L12 MnPt₃, Ga substituting for Pt, substituted fraction x = 1/24 by r²SCAN => lattice parameter a 3.908 Å, average distance from the dopant site to its 12 nearest neighbors 2.747 Å, change in average atomic volume -0.087 %
tetragonal ZrTi₆N₇ (I4/mmm) by r²SCAN => lattice parameter a 3.044 Å, cell parameter along the c axis 30.00 Å
AgGaS2 (C2/m) by r²SCAN => lattice parameter a 6.211 Å, unit cell dimension b 3.586 Å, cell parameter along the c axis 7.611 Å, density ρ 4.921 g cm⁻³, mean NN distance 2.377 Å, avg. distance from Ga to its 6 NNs 2.449 Å; vs experiment: AgGaS2 (chalcopyrite, I-42d): density = 4.72 g/cm³ (X-ray)
tetragonal ScGaAlN₃ (I4mm), (110) plane strained biaxially by +1.5% by HSE => lattice parameter a 3.056 Å, cell parameter along the c axis 12.80 Å, density ρ 5.106 g cm⁻³, mean NN distance 2.037 Å, smallest first-neighbour distance of scandium 2.133 Å, d_max from Sc to its first coordination shell 2.235 Å
monoclinic Cu₂CdSnSe₃Te (Cm), Ni substituting for Cu, Ni doping level: 12.5% by r²SCAN => lattice parameter a 8.435 Å, unit cell dimension b 8.389 Å, cell parameter along the c axis 7.188 Å, average distance from the dopant site to its 4 nearest neighbors 2.438 Å, change in average atomic volume -0.115 %
monoclinic K₂EuGeSe₅ (P2₁/c) by r²SCAN => lattice parameter a 11.836 Å, cell parameter along the c axis 8.885 Å, interaxial angle β 90.31 deg
rhombohedral CsAcTe₂ (R3̄m) by r²SCAN => lattice parameter a 4.908 Å, cell parameter along the c axis 26.88 Å, density ρ 5.466 g cm⁻³, mean NN distance 3.496 Å, avg. distance from Cs to its 6 NNs 3.889 Å
rhombohedral MgHg₃S₄ (R3m), (112̄0) plane strained biaxially by +3% by r²SCAN => lattice parameter a 4.217 Å, cell parameter along the c axis 41.75 Å, density ρ 6.028 g cm⁻³, mean NN distance 2.546 Å, smallest first-neighbour distance of sulfur 2.485 Å, d_max from S to its first coordination shell 2.603 Å
tetragonal Y₂Ni₃ZnGe₄ (P4̄m2), at 12 GPa by r²SCAN => lattice parameter a 3.941 Å, cell parameter along the c axis 9.629 Å, density ρ 7.882 g cm⁻³, mean NN distance 2.439 Å, smallest first-neighbour distance of germanium 2.253 Å, d_max from Ge to its first coordination shell 2.404 Å
FeSi-type RuSi (P2₁3), (111) plane strained biaxially by -2% by r²SCAN => lattice parameter a 4.667 Å, density ρ 8.448 g cm⁻³, mean NN distance 2.368 Å, smallest first-neighbour distance of silicon 2.359 Å, d_max from Si to its first coordination shell 2.954 Å, strain perpendicular to the (111) plane 1.293 %; vs experiment: unstrained RuSi (P213): a = 4.701 Å (powder); unstrained RuSi (cubic, T^4, P213): density = 8.3 g/cm³
tetragonal InAlSn₂ (P4/mmm) by r²SCAN => lattice parameter a 3.412 Å, cell parameter along the c axis 8.489 Å, density ρ 6.372 g cm⁻³, mean NN distance 3.130 Å
zircon-type ScPO₄ (I4₁/amd) by GGA-PBEsol => lattice parameter a 6.586 Å, cell parameter along the c axis 5.777 Å; vs experiment: a = 6.578, c = 5.796 Å (tetragonal)
BaYAgS2Se (Cmcm), As substituting for Se, 1 in 6 by r²SCAN => lattice parameter a 4.144 Å, unit cell dimension b 14.06 Å, cell parameter along the c axis 10.62 Å, average distance from the dopant site to its 6 nearest neighbors 2.877 Å, change in average atomic volume 0.105 %
monoclinic SrAgCrSe₃ (P2₁/m), Pt substituting for Ag, substituted fraction x = 1/4 by r²SCAN => lattice parameter a 7.778 Å, unit cell dimension b 3.940 Å, cell parameter along the c axis 9.241 Å, average distance from the dopant site to its 8 nearest neighbors 2.738 Å, change in average atomic volume -0.449 %
trigonal Zr₂Pt₃S₅Se₅ (P3m1) by r2SCAN+D3(BJ) => lattice parameter a 3.669 Å, cell parameter along the c axis 27.89 Å, density ρ 6.757 g cm⁻³, mean NN distance 2.511 Å
SnCl2F (I4/mmm), at 2 GPa by HSE => lattice parameter a 7.302 Å, cell parameter along the c axis 8.546 Å, density ρ 3.041 g cm⁻³, mean NN distance 2.239 Å, smallest first-neighbour distance of chlorine 2.405 Å, d_max from Cl to its first coordination shell 2.405 Å
hexagonal NbMoSeTe₃ (P6̄m2) by r2SCAN+rVV10 => lattice parameter a 3.560 Å, cell parameter along the c axis 27.48 Å, density ρ 7.165 g cm⁻³, mean NN distance 2.713 Å, smallest first-neighbour distance of niobium 2.624 Å, d_max from Nb to its first coordination shell 2.780 Å
orthorhombic Hf₃ZrO₈ (Pmmm) by r²SCAN => lattice parameter a 3.570 Å, unit cell dimension b 5.048 Å, cell parameter along the c axis 7.139 Å, density ρ 9.742 g cm⁻³, mean NN distance 2.181 Å
antifluorite K₂Se by optB88-vdW => lattice parameter a 7.640 Å; vs experiment: a = 7.676 Å (antifluorite)
BaAg2ZnSi (Imm2) by r²SCAN => lattice parameter a 4.534 Å, unit cell dimension b 4.643 Å, cell parameter along the c axis 10.75 Å, density ρ 6.554 g cm⁻³, mean NN distance 2.789 Å, avg. distance from Si to its 4 NNs 2.654 Å
C5H4N2Se2 (P21/m), at 0.5 GPa by r2SCAN+D3(BJ) => lattice parameter a 6.701 Å, unit cell dimension b 5.592 Å, cell parameter along the c axis 8.179 Å, density ρ 2.781 g cm⁻³, mean NN distance 1.258 Å, smallest first-neighbour distance of selenium 1.849 Å
perovskite LaRhO₃ by HSE06+D3 => lattice parameter a 5.653 Å, unit cell dimension b 7.813 Å, cell parameter along the c axis 5.456 Å; vs experiment: a = 3.94 Å (perovskite, only a listed, on the paper's own axes)
orthorhombic GdNi (Cmcm) by HSE => lattice parameter a 3.733 Å, unit cell dimension b 10.219 Å, cell parameter along the c axis 4.318 Å; vs experiment: a = 3.764, b = 10.329, c = 4.242 Å (diffraction, on the paper's own axes)
rhombohedral TeS₂ (R3̄m) by HSE06+D3 => lattice parameter a 3.769 Å, cell parameter along the c axis 18.47 Å, density ρ 4.202 g cm⁻³, mean NN distance 2.653 Å, smallest first-neighbour distance of sulfur 2.653 Å, d_max from S to its first coordination shell 2.653 Å